Simulation summary

RbTl2NbSe4 (rubidium thallium niobium selenide) (I-42m, No. 121) was studied in DFT-r2SCAN, where its strong-absorption edge at α = 10 × 10⁴ cm⁻¹ equals 2.600 eV, its optical reflectance for 589 nm light equals 25.67 %, its index of refraction at 589 nm equals 3.054, its imaginary refractive index (589 nm) equals 0.000, its index of refraction at 193 nm equals 1.162 and its imaginary refractive index (193 nm) equals 1.806.
In3Ga4AlN8 (indium gallium aluminum nitride) (Pm, No. 6) was studied in DFT-r2SCAN, where its strong-absorption edge at α = 10 × 10⁴ cm⁻¹ equals 3.082 eV, its optical reflectance for 589 nm light equals 19.31 %, its index of refraction at 589 nm equals 2.536, its imaginary refractive index (589 nm) equals 0.259, its index of refraction at 193 nm equals 2.376 and its imaginary refractive index (193 nm) equals 1.226.
Within DFT-r2SCAN, Ge2 Hf1 O8 Ti1 (I-4, No. 82) (+0.8% equibiaxial strain in (001)) is found to have a strong-absorption edge at α = 10 × 10⁴ cm⁻¹ of 3.098 eV, an optical reflectance for 589 nm light of 16.68 %, an index of refraction at 589 nm of 2.381, an imaginary refractive index (589 nm) of 0.000, an index of refraction at 193 nm of 2.184 and an imaginary refractive index (193 nm) of 1.177.
Within DFT-HSE06, distrontium stannate (P42/ncm, No. 138) (uniaxial [001] strain of +0.5%) is found to have a strong-absorption edge at α = 10 × 10⁴ cm⁻¹ of 5.658 eV, an optical reflectance for 589 nm light of 8.677 %, an index of refraction at 589 nm of 1.835, an imaginary refractive index (589 nm) of 0.000, an index of refraction at 193 nm of 2.179 and an imaginary refractive index (193 nm) of 0.230.
ZnGa2O4 (Cmcm) was studied in DFT-HSE06, where its strong-absorption edge at α = 10 × 10⁴ cm⁻¹ equals 5.259 eV, its optical reflectance for 589 nm light equals 10.67 %, its index of refraction at 589 nm equals 1.970, its imaginary refractive index (589 nm) equals 0.000, its index of refraction at 193 nm equals 2.239 and its imaginary refractive index (193 nm) equals 0.313. In experiments on ZnGa2O4 (Fd-3m), the refractive index is 1.91 (spectroscopic ellipsometry).
Al5 As7 In3 P1 (Pm, No. 6) was studied in DFT-PBEsol, where its strong-absorption edge at α = 10 × 10⁴ cm⁻¹ equals 2.159 eV, its optical reflectance for 589 nm light equals 37.48 %, its index of refraction at 589 nm equals 4.114, its imaginary refractive index (589 nm) equals 0.407, its index of refraction at 193 nm equals 1.069 and its imaginary refractive index (193 nm) equals 2.501.
Within DFT-HSE06, strontium hafnium selenide (Amm2, No. 38) is found to have a strong-absorption edge at α = 10 × 10⁴ cm⁻¹ of 2.034 eV, an optical reflectance for 589 nm light of 31.98 %, an index of refraction at 589 nm of 3.496, an imaginary refractive index (589 nm) of 0.587, an index of refraction at 193 nm of 1.838 and an imaginary refractive index (193 nm) of 1.356.
strontium aluminum niobate (Fm-3m, No. 225) was studied in HLE17, where its strong-absorption edge at α = 10 × 10⁴ cm⁻¹ equals 3.988 eV, its optical reflectance for 589 nm light equals 14.00 %, its index of refraction at 589 nm equals 2.196, its imaginary refractive index (589 nm) equals 0.000, its index of refraction at 193 nm equals 1.454 and its imaginary refractive index (193 nm) equals 0.267.
Cs1 F6 K1 Te1 (P312, No. 149) (shear strain of +1.2% between the [0001] and [11-20] directions) was studied in DFT-HSE06, where its strong-absorption edge at α = 10 × 10⁴ cm⁻¹ equals 5.540 eV, its optical reflectance for 589 nm light equals 3.578 %, its index of refraction at 589 nm equals 1.466, its imaginary refractive index (589 nm) equals 0.000, its index of refraction at 193 nm equals 0.955 and its imaginary refractive index (193 nm) equals 1.257.
Within revTPSS, BeCaO2 (beryllium calcium oxide) (I-42d, No. 122) is found to have a strong-absorption edge at α = 10 × 10⁴ cm⁻¹ of 5.737 eV, an optical reflectance for 589 nm light of 10.41 %, an index of refraction at 589 nm of 1.953, an imaginary refractive index (589 nm) of 0.000, an index of refraction at 193 nm of 2.544 and an imaginary refractive index (193 nm) of 0.685.
NaAlS2 (sodium aluminum sulfide) (R3m, No. 160) (using the AgAlS2 cell parameters) was studied in DFT-PBEsol, where its strong-absorption edge at α = 10 × 10⁴ cm⁻¹ equals 3.878 eV, its optical reflectance for 589 nm light equals 19.11 %, its index of refraction at 589 nm equals 2.553, its imaginary refractive index (589 nm) equals 0.000, its index of refraction at 193 nm equals 2.537 and its imaginary refractive index (193 nm) equals 1.910.
Within DFT-r2SCAN, MgCdAgInS4 (Cm) is found to have a strong-absorption edge at α = 10 × 10⁴ cm⁻¹ of 3.264 eV, an optical reflectance for 589 nm light of 18.13 %, an index of refraction at 589 nm of 2.470, an imaginary refractive index (589 nm) of 0.168, an index of refraction at 193 nm of 2.263 and an imaginary refractive index (193 nm) of 1.345.
Ba1 Ni1 O8 Te2 (R-3, No. 148) was studied in DFT-HSE06, where its strong-absorption edge at α = 10 × 10⁴ cm⁻¹ equals 4.107 eV, its optical reflectance for 589 nm light equals 10.86 %, its index of refraction at 589 nm equals 1.983, its imaginary refractive index (589 nm) equals 0.000, its index of refraction at 193 nm equals 1.997 and its imaginary refractive index (193 nm) equals 0.660.
Within DFT-PBEsol, AgNbWO6 (P-421m) is found to have a strong-absorption edge at α = 10 × 10⁴ cm⁻¹ of 2.631 eV, an optical reflectance for 589 nm light of 26.18 %, an index of refraction at 589 nm of 3.093, an imaginary refractive index (589 nm) of 0.082, an index of refraction at 193 nm of 1.601 and an imaginary refractive index (193 nm) of 1.000.
Sc3Ga5N8 (scandium gallium nitride) (I-4m2, No. 119) was studied in DFT-HSE06, where its strong-absorption edge at α = 10 × 10⁴ cm⁻¹ equals 4.650 eV, its optical reflectance for 589 nm light equals 16.06 %, its index of refraction at 589 nm equals 2.337, its imaginary refractive index (589 nm) equals 0.000, its index of refraction at 193 nm equals 2.985 and its imaginary refractive index (193 nm) equals 1.593.
Mg4ZnCdO6 (magnesium zinc cadmium oxide) (C2, No. 5) was studied in DFT-PBEsol, where its strong-absorption edge at α = 10 × 10⁴ cm⁻¹ equals 3.671 eV, its optical reflectance for 589 nm light equals 12.47 %, its index of refraction at 589 nm equals 2.092, its imaginary refractive index (589 nm) equals 0.000, its index of refraction at 193 nm equals 2.199 and its imaginary refractive index (193 nm) equals 0.748.
Within TASK, silicon dioxide (P6322, No. 182) is found to have a strong-absorption edge at α = 10 × 10⁴ cm⁻¹ of 10.84 eV, an optical reflectance for 589 nm light of 2.381 %, an index of refraction at 589 nm of 1.365, an imaginary refractive index (589 nm) of 0.000, an index of refraction at 193 nm of 1.420 and an imaginary refractive index (193 nm) of 0.000. As measured, SiO2 (phase not stated) has a refractive index of 1.55 (mean index).
Within PBE0, sodium fluorotitanate (P-31m, No. 162) is found to have a strong-absorption edge at α = 10 × 10⁴ cm⁻¹ of 8.065 eV, an optical reflectance for 589 nm light of 3.296 %, an index of refraction at 589 nm of 1.444, an imaginary refractive index (589 nm) of 0.000, an index of refraction at 193 nm of 1.601 and an imaginary refractive index (193 nm) of 0.000. In experiments on Na2TiF6 (P321), the refractive index is 1.419 (at 589 nm, middle principal value).
LiHfRhPb intermetallic (F-43m, No. 216) was studied in EV93, where its strong-absorption edge at α = 10 × 10⁴ cm⁻¹ equals 1.714 eV, its optical reflectance for 589 nm light equals 57.28 %, its index of refraction at 589 nm equals 6.429, its imaginary refractive index (589 nm) equals 2.237, its index of refraction at 193 nm equals 0.956 and its imaginary refractive index (193 nm) equals 2.225.
SrAg2F8 (strontium silver fluoride) (I422, No. 97) was studied in LC-ωPBE, where its strong-absorption edge at α = 10 × 10⁴ cm⁻¹ equals 9.952 eV, its optical reflectance for 589 nm light equals 3.126 %, its index of refraction at 589 nm equals 1.429, its imaginary refractive index (589 nm) equals 0.000, its index of refraction at 193 nm equals 1.503 and its imaginary refractive index (193 nm) equals 0.000.
O8 S2 Zr1 (C2/m, No. 12) was studied in rev-vdW-DF2, where its strong-absorption edge at α = 10 × 10⁴ cm⁻¹ equals 4.211 eV, its optical reflectance for 589 nm light equals 9.856 %, its index of refraction at 589 nm equals 1.915, its imaginary refractive index (589 nm) equals 0.000, its index of refraction at 193 nm equals 2.084 and its imaginary refractive index (193 nm) equals 0.325.
Within DFT-PBEsol, CsICl6 (R-3) (-1.5% biaxial strain in the (0001) plane) is found to have a strong-absorption edge at α = 10 × 10⁴ cm⁻¹ of 2.421 eV, an optical reflectance for 589 nm light of 25.15 %, an index of refraction at 589 nm of 3.012, an imaginary refractive index (589 nm) of 0.001, an index of refraction at 193 nm of 1.402 and an imaginary refractive index (193 nm) of 0.000.
Lu2O3 (Cmcm) (-3% biaxial strain in the (010) plane) was studied in TASK (remark: doubtful), where its strong-absorption edge at α = 10 × 10⁴ cm⁻¹ equals 5.185 eV.
Within rev-vdW-DF2, F2 H4 Ni1 O2 (C2/m, No. 12) is found to have a strong-absorption edge at α = 10 × 10⁴ cm⁻¹ of 4.879 eV, an optical reflectance for 589 nm light of 6.805 %, an index of refraction at 589 nm of 1.700, an imaginary refractive index (589 nm) of 0.080, an index of refraction at 193 nm of 1.440 and an imaginary refractive index (193 nm) of 0.410.
Be1 Cu2 Ge1 S4 (Ama2, No. 40) was studied in DFT-HSE06, where its strong-absorption edge at α = 10 × 10⁴ cm⁻¹ equals 3.327 eV, its optical reflectance for 589 nm light equals 21.65 %, its imaginary refractive index (589 nm) equals 0.040, its index of refraction at 193 nm equals 2.838 and its imaginary refractive index (193 nm) equals 1.639.